DFT results

compound & symmetry & case & theory & remark & result & lab value \\
\hline
Ga₂BaI₄ & C2/m, no. 12 & - & r²SCAN+rVV10 shifted to the HSE06 gap & - & direct absorption onset at α = 1 μm⁻¹ 3.30 eV; calculated absorption onset energy minus bandgap 0.37 eV; direct absorption onset at α = 10 μm⁻¹ 3.73 eV; direct optical absorption coefficient α at λ = 589 nm 0.00 per μm; ideal PCE at 0.5 μm absorber thickness (direct transitions only) 2.7 % & - \\
(0001) SnNi₂ surface & P6₃/mmc, no. 194 & no spin & DFT (r2SCAN) & perhaps lowered by a distortion & surface energy 1.1 J m-2 & - \\
SnZnK₂Te₄ & I4̄2m, no. 121 & - & r²SCAN+rVV10 & - & calculated min. direct gap (incl. SOC) 1.15 eV & - \\
Ta4GeC2P & P-6m2 & - & DFT (r2SCAN) & - & electric field gradient (EFG) Vzz at phosphorus nuclei -0.41 ×10²¹ V/m²; ηQ(P) 0.00 & - \\
TlGaSi3O8 & P-1 & - & DFT (r2SCAN) & - & electric field gradient (EFG) Vzz at thallium nuclei -9.32 ×10²¹ V/m²; ηQ(Tl) 0.68; electric field gradient (EFG) Vzz at gallium nuclei -2.55 ×10²¹ V/m²; ηQ(Ga) 0.25; absolute value of the nuclear quadrupole coupling constant of gallium 10.5 MHz; Ga NQR frequency ν_NQR (highest line) 5.33 MHz & - \\
Y-124 (Y-124) & - & - & vdW-DF-cx & - & V/N 13 A^3/atom & volume 13.49 Å³/atom (295 K, diffraction) \\
ZnMn₃P₄O₁₄ & P2₁/c, no. 14 & - & r²SCAN+U & - & electric field gradient (EFG) Vzz at zinc nuclei 11.9 ×10²¹ V/m²; ηQ(Zn) 0.10; absolute value of the nuclear quadrupole coupling constant of zinc 35.1 MHz; Zn NQR frequency ν_NQR (highest line) 10.5 MHz & - \\
barium silicofluoride & R3̄m, no. 166 & native F interstitial (Fᵢ) & r²SCAN with HSE06 band edges & - & unpaired-electron count n_unp at a net charge of +1 0.00; unpaired-electron count n_unp at a net charge of 0 1; unpaired-electron count n_unp at a net charge of -1 0.00 & - \\
NiCo₃Hf₂ & R3̄m, no. 166 & - & DFT (r2SCAN) & - & bulk elastic modulus 177 GPa & - \\
N₂H₈S₅ & P2₁/c, no. 14 & - & r²SCAN+rVV10 & - & formation energy -0.3 eV atom⁻¹ & N2H8S5 (phase not stated): formation enthalpy -0.201 eV/atom (298 K) \\
Be₂TeS & I4̄2d, no. 122 & hole transport & r²SCAN + SOC & - & S (300 K, doping 1e+18 cm⁻³) 459 μV K⁻¹; S (300 K, doping 1e+19 cm⁻³) 270 μV K⁻¹; S (300 K, doping 1e+20 cm⁻³) 131 μV K⁻¹; S (300 K, doping 1e+21 cm⁻³) 61 μV K⁻¹ & - \\
amorphous Si76Al18B6 oxide & - & - & r²SCAN with HSE06's shift & a learned potential made the glass & calculated Tauc gap 6.924 eV; index of refraction at 633 nm 1.486 & - \\
ReErSr₂O₆ & Fm3̄m, no. 225 & - & DFT (r2SCAN) & - & size of the spin moment μS per rhenium atom with spin-orbit interaction, neglecting 4f moments 0.89 μB; total spin moment without the 4f contribution (with SOC) 1.94 μB per formula unit & - \\
Ba4SrTe5 & R-3m & - & r²SCAN+rVV10 & - & V/N 42 A^3/atom & - \\
strontium lutetium oxide & Pnma, no. 62 & - & DFT (r2SCAN) & - & me*[010] 0.46 m₀; electron effective mass along c 0.79 m₀; effective electron mass in the a direction 1.2 m₀ & - \\
Ti₂SrBaN₄ & P4mm, no. 99 & at 600 K & DFT (r2SCAN) & - & third- to second-order force ratio F3/F2 in percent at classical thermal displacements 19; percentage contribution of four-phonon processes to the scattering of heat-carrying phonons 13; percentage contribution of tunneling to thermal conductivity 10 & - \\
Zn₂La₁₃ & P1̄, no. 2 & - & DFT (r2SCAN) & - & single-crystal elastic constant C24 0.2 GPa; single-crystal elastic constant C25 1.6 GPa; single-crystal elastic constant C26 -0.5 GPa; single-crystal elastic constant C34 1.6 GPa; single-crystal elastic constant C35 -7.0 GPa; single-crystal elastic constant C36 1.2 GPa & - \\
CuCoTi₂ & I4/mmm, no. 139 & - & PET-OMat-S (machine-learned potential) & - & elastic constant C44 64.54 GPa; Voigt-Reuss-Hill Poisson ratio ν_VRH 0.345; speed of sound (longitudinal, polycrystalline) 5.376 km s⁻¹; polycrystalline transverse sound velocity 2.613 km s⁻¹; θD^el 364.0 K & - \\
(112̄1) ruthenium monosulfide surface & P6₃/mmc, no. 194 & - & DFT (r2SCAN) & - & surface energy 0.5 J m-2 & - \\
MgSr₂P₂ & Cmc2₁, no. 36 & - & r²SCAN + SOC & - & intrinsic Saa(900 K) -585 μV K⁻¹; intrinsic Sbb(900 K) -269 μV K⁻¹; thermopower S (undoped, c direction, 900 K) -411 μV K⁻¹ & - \\
C₂H₆N₁₀O₂ & P1̄, no. 2 & at 4.5 GPa & rVV10 & doubtful: two programs disagree under rVV10 & conduction-band effective mass 2.82 m₀ & - \\
As2S5 & Fdd2 & (100) surface, ending in S (out of AsS) over As (out of AsS) and S & r²SCAN+rVV10 & - & surface relaxation Δz of the outer S atoms (relative to the slab center, outward positive) -1.16 Å & - \\
niobium dioxide fluoride & Cc, no. 9 & - & DFT (r2SCAN) & - & single-crystal elastic constant C11 55.4 GPa; single-crystal elastic constant C12 -34.0 GPa; single-crystal elastic constant C13 4.5 GPa; single-crystal elastic constant C22 76.9 GPa; single-crystal elastic constant C23 27.1 GPa; single-crystal elastic constant C33 131 GPa & - \\
MgNiAu6 & P4/mmm & - & DFT (r2SCAN) & - & average Bader volume of Mg 5.5 Å3; average Bader volume of Ni 11.8 Å3; average Bader volume of Au 19.1 Å3 & - \\